Simulation summary

Formula; Space group; Case; Functional; Remark; Theoretical energy band gap [eV]; experiment
TaMnCu6; #123; -; PBEsol+DMFT; -; 0.00; -
RaBe2As2; #139; -; r2SCANh; -; 1.04; -
Mn2Ti3S8; #12; -; HSE06; -; 0.66; -
Co2Pt; Cmcm; -3.6% uniaxial strain along [100]; HSE06; -; 0.00; -
TeSe2; #164; -; HSE06+D3; -; 0.06; -
Rb3TiF8; #63; -; HSE06; -; 4.46; -
La4Ni3Ru; #25; -; r2SCAN; -; 0.00; -
LiGdAuIn; #216; -; r2SCAN; -; 0.16; -
Li3Tb2ErSe6; #12; -; r2SCAN; 4f levels left out; 1.95; -
Bi2S3; #159; -; HSE06; -; 1.69; Bi2S3 (Pnma): band gap = 1.3 eV (298 K)
Rb10K9In(N3)20; #1; -; HSE06; -; 4.48; -
In3Ga3N3PAs2; P1; -; PBEsol; -; 0.00; -
Ga2AlPSb2; #119; -; HSE06; -; 0.00; -
Li7MoO6; #1; -; HSE06; -; 1.81; -
KLiUTe3; #63; -; HSE06; -; 1.73; -
Ba2PdAmO6; #225; -; r2SCAN; -; 0.00; -
Y4Sb3Te; Pmmm; -; r2SCAN+rVV10; -; 0.00; -
Zr2WN; P63/mmc; -; HSE06; -; 0.00; -
C2H12Cl6N6Sn; #15; -; HSE06; -; 4.13; -
ordered Mg0.25Cd0.75Ge2; #166; -; r2SCAN; -; 0.00; -
1T-HfS2; P-3m1; -; HSE06+D3; -; 1.97; band gap = 1.9 eV
RbSeO4; P-1; -; HSE06; -; 5.44; -
orthorhombic GeS; Pnma; -; HSE06; -; 1.66; band gap = 1.69 eV (orthorhombic layered alpha-GeS, 0 K, optical absorption)
CaCo2GeP; #107; using the SrCo2GeP cell parameters; HSE06; -; 0.00; -